DFT results

formula, symmetry, system, observed, theory, V/N [Å³/atom]
tetragonal IrNiY2B2N2, P-4m2, -, -, r2SCAN, 12
RbTaSi3O9, P-6c2, -, -, r2SCAN, 14
tetragonal WNb4, I4/m, +1.5% biaxial strain in the (001) plane, -, r2SCAN, 18
monoclinic Sn2CuAu2Ni3, Pm, +1.2% uniaxial strain along [100], -, PBEsol, 15
orthorhombic TaKO3, Cmmm, -, "TaKO3 (Pm-3m): volume 12.69 Å³/atom (298 K, diffraction)", PBEsol, 13
La3Al2O7, I4/mmm, -, -, r2SCAN, 12
orthorhombic VHf2TiO8, C222, +1% biaxial strain in the (100) plane, -, CHGNet 0.3.0 (machine-learned potential), 13
orthorhombic ZnLa2O4, Cmce, -, -, r2SCAN, 14
rhombohedral CoLaO3, -, -1% biaxial strain in the (0001) plane, unstrained CoLaO3 (Pm-3m): volume 11.15 Å³/atom (diffraction), PET-OMat-S (machine-learned potential), 11
trigonal SnSc18Y8N27, P-3m1, -, -, r²SCANh, 12
VNbMoMn, P42/mmc, -, -, SevenNet-l3i5 (machine-learned potential), 15
tetragonal Ni9Mn2Hf, P4/mmm, -1.5% uniaxial strain along [100], -, PBEsol, 11